Calculated properties

In the lab, SrMnO3 (P63/mmc) shows a bulk modulus of 143.7 GPa (6-layer polytype, powder, synchrotron XRD in diamond anvil cell). At the r2SCAN+U level, 6H-SrMnO3 in P63/mmc shows a bulk modulus B of 156 GPa.